Computed values

According to r2SCAN, TaNbW2B4 in Pmm2 has a colour CIELAB (L*) of 77, a colour CIELAB (a*) of 0.00, a colour CIELAB (b*) of 5 and a colour CIELAB (C*) of 5. According to r2SCAN+rVV10, BaZnS2 in Pnma has an energy of formation of -1.70 eV per atom. At the r2SCAN + SOC level, electron carriers in CdSbS2Br in C2/m shows a Seebeck coefficient at 900 K (doping 1e+18 per cm³) of -648 μV/K, a Seebeck coefficient at 900 K (doping 1e+19 per cm³) of -449 μV/K, a Seebeck coefficient at 900 K (doping 1e+20 per cm³) of -251 μV/K and a Seebeck coefficient at 900 K (doping 1e+21 per cm³) of -52 μV/K. At the r2SCAN+U level, NiTcF6 in R-3 shows an other spins edge below the valence band top of 1.71 eV and an other spins edge above the conduction band bottom of 0.66 eV. According to rev-vdW-DF2, CuCd2AlS4 in I-4 (remark: doubtful: the result may have an error that comes from the set-up or the analysis) has an elastic constant C44 of -19.27 GPa. According to r2SCAN, lanthanum magnesium titanate in R-3 has a mean Bader basin volume (La) of 17.6 Å³, a mean Bader basin volume (Mg) of 4.3 Å³, a mean Bader basin volume (Ti) of 6.6 Å³ and a mean Bader basin volume (O) of 12.5 Å³. At the r2SCAN+U level, vanadium(V) oxide in Cc shows an electronic permittivity of 5.12, a lowest optical vibration of 78 cm⁻¹, a highest vibration at Γ, with the longitudinal shift of 1083 cm⁻¹, a largest principal refractive index of 2.48 and a largest principal Born charge of V of 9.07 e. Experiment gives V2O5 (Pmmn) an electronic permittivity of 4. According to r2SCAN+rVV10, Mg3CdTe4 in P-43m has a calculated least direct gap with spin-orbit coupling of 2.15 eV. As measured, Mg3CdTe4 (alloy, F-43m) has a band gap of 2.8 eV (film).